r2SCAN run on barium metatantalate (P3̄1m), +3% biaxial strain in the (11-20) plane, other dimensions held finished: mean electronic relative permittivity = 3.618, long-wavelength refractive index (mean over directions) = 1.902
r2SCAN run on Sc₃Sb₂ (Pnma) finished: nearest neighbours (Sc–Sb) = 2.90 Å
r2SCAN+rVV10 run on HgSn₃SbP (P2₁/m) finished: width of hyperbolic range = 0.00 eV, mean interband ε2 from 800 to 2500 nm = 49
r2SCAN run on Sc2VAl3 (R-3m) finished: mean Bader charge (Sc) = 1.42 e, mean Bader charge (V) = -0.20 e, mean Bader charge (Al) = -0.88 e
r2SCAN run on BST50(101) surface (P4/mmm) finished: surface energy = 1.22 J/m2
r2SCAN+U+rVV10 run on Tl₂CuCoO₄ (Fddd) finished: largest spin moment within a sphere = 1.70 μB
r2SCAN run on Na₂Ni₂PaS₄ (C2/m) finished: sizes of spin moments (with spin-orbit coupling, Ni) = 0.30 μB
r2SCAN with HSE06's shift run on a-AsSe (atomic ratio As:Se = 27:73) (remark: a learned potential made the glass; this method failed a lab check: Tauc gap, between like materials) finished: calculated Tauc gap = 1.564 eV
r2SCAN run on Rb₃In₃RuO₈ (R3̄m) finished: volume = 15.9 Å³/atom
r2SCAN run on BaMgGe₂ (Pnma) finished: unscreened plasma energy of free electrons = 1.97 eV, least unscreened plasma energy over polarisations = 1.36 eV, lowest plasmon = 11.93 eV, sunlight absorbed by an opaque piece = 55 %, daylight through a 10 nm film = 27 %, width of hyperbolic range = 0.00 eV
r2SCAN+U+rVV10 run on Mn2FeNbO6 (R3) finished: net moment = 0.00 μB/atom
PBEsol run on NbMoCo6 (P4/mmm) finished: lowest optical phonon at the zone centre (negative if imaginary) = 148.1 cm⁻¹
r2SCAN+U+rVV10 shifted to the HSE06 gap run on MnGeO₂ (P2₁) finished: refractive index at 589 nm (along c) = 2.31, refractive index at 589 nm (along b) = 2.40, refractive index at 589 nm (along a) = 2.99
HSE06+D3 run on Ag₂SnSeS₂ (Cmc2₁) finished: energy of formation = -0.28 eV/atom
r2SCAN run on BaSrCuGe3 (Fmmm) finished: plasma frequency = 1.62 eV, rms Fermi velocity = 4.29 ×10⁵ m/s, resistivity times mean free path = 82.1 ×10⁻¹⁶ Ω m², lowest plasma frequency = 1.23 eV, highest plasma frequency = 1.92 eV, resistivity times mean free path along best axis = 58.8 ×10⁻¹⁶ Ω m²
r2SCAN + spin-orbit coupling run on La3CuSiS7 (P63), electrons finished: Seebeck coefficient at 900 K (doping 1e+18 per cm³) = -648 μV/K, Seebeck coefficient at 900 K (doping 1e+19 per cm³) = -450 μV/K, Seebeck coefficient at 900 K (doping 1e+20 per cm³) = -251 μV/K, Seebeck coefficient at 900 K (doping 1e+21 per cm³) = -51 μV/K
r2SCAN+rVV10 run on Sn3AsTe2 (C2/c) finished: volume = 28.6 Å³/atom
HSE06 run on Ru₂PtAl₃ (Cmmm), at 1.5 GPa finished: lowest optical phonon at the zone centre (negative if imaginary) = 114.5 cm⁻¹
r2SCAN+U run on EuMnOSe (Cmc2₁) finished: Curie Weiss temperature = -164 K
r2SCAN+rVV10 run on C₄H₄BrN₂NaO₃ (C2/c) finished: volume = 11.2 Å³/atom; vs experiment: volume = 11.88 Å³/atom (298 K, diffraction)
r2SCAN run on TiNbWZn (P4mm) finished: interband ε2 (3 eV) = 20, interband ε2 (5 eV) = 12
r2SCAN + spin-orbit coupling run on AgGaTeSe (I2₁2₁2₁), electron transport (remark: The undoped crystal's own electrons and holes change the coefficient by 10 μV/K or more up to 10¹⁸ per cm³ at 900 K, and the second set's often at heavier doping and lower temperature too. Those values hang on the gap, and on giving electrons and holes the same relaxation time. r2SCAN usually makes a gap too narrow. HSE06 gives these bands a gap of 1.18 eV) finished: highest power factor over relaxation time (300 K) = 1.1 ×10¹⁰ W/(m K² s), highest power factor over relaxation time (600 K) = 3.1 ×10¹⁰ W/(m K² s), highest power factor over relaxation time (900 K) = 7.2 ×10¹⁰ W/(m K² s)
HSE06+D3 run on AsH₄Br (P4/nmm), on the lattice of PH4Br (remark: doubtful) finished: hole mass (harmonic mean over directions) = 1.629 m_e
r2SCAN+U run on CoPt₂O₆ (P3̄1m), at 600 K (remark: metallic, and in good metals electrons carry most of the heat; the lattice part leaves out scattering by electrons, so may be too high) finished: lattice thermal conductivity = 9.4 W/(m K), isotopically pure lattice thermal conductivity = 9.4 W/(m K), lattice thermal conductivity in 100 nm grains = 7.1 W/(m K), lattice thermal diffusivity = 2.6 mm²/s, isochoric heat capacity = 3.55 MJ/(m³ K), heat capacity weighted anharmonic linewidth percent of frequency = 1.4
r2SCAN+rVV10 run on Tl2ZnSiTe4 (I-42m), (100) surface finished: surface energy = 0.32 J/m2
r2SCAN+rVV10 run on RbPbYTe₃ (P2₁/m) finished: electrons per atom (filled shells, Te 5s) = 1.8, band centre from the valence band top (filled shells, Te 5s) = -10.34 eV, electrons per atom (filled shells, Te 5p) = 4.6, band centre from the valence band top (filled shells, Te 5p) = -1.79 eV
r2SCAN run on YAgSb₂ (P4/nmm) finished: states at the Fermi level = 0.27 per eV per atom
r2SCAN run on Y12Co6Al (Im-3) finished: mean Bader basin volume (Y) = 20.1 Å³, mean Bader basin volume (Co) = 26.2 Å³, mean Bader basin volume (Al) = 45.6 Å³
r2SCAN run on MgHf3N (Cmcm) finished: mean Bader basin volume (Mg) = 6.7 Å³, mean Bader basin volume (Hf) = 23.3 Å³, mean Bader basin volume (N) = 12.2 Å³
r2SCAN run on Ag₃Zn₇Ga₂ (P2/m) finished: interband ε2 (3 eV) = 8.6, interband ε2 (5 eV) = 2.5
HSE06 + spin-orbit coupling run on Ba₃(BO₃)P (P6₃/mmc), electron transport finished: Seebeck coefficient at 600 K (doping 1e+18 per cm³) = -659 μV/K, Seebeck coefficient at 600 K (doping 1e+19 per cm³) = -461 μV/K, Seebeck coefficient at 600 K (doping 1e+20 per cm³) = -268 μV/K, Seebeck coefficient at 600 K (doping 1e+21 per cm³) = -110 μV/K
r2SCAN run on LaO₂ (P1̄) finished: other spins edge below the valence band top = 0.16 eV, other spins edge above the conduction band bottom = 3.50 eV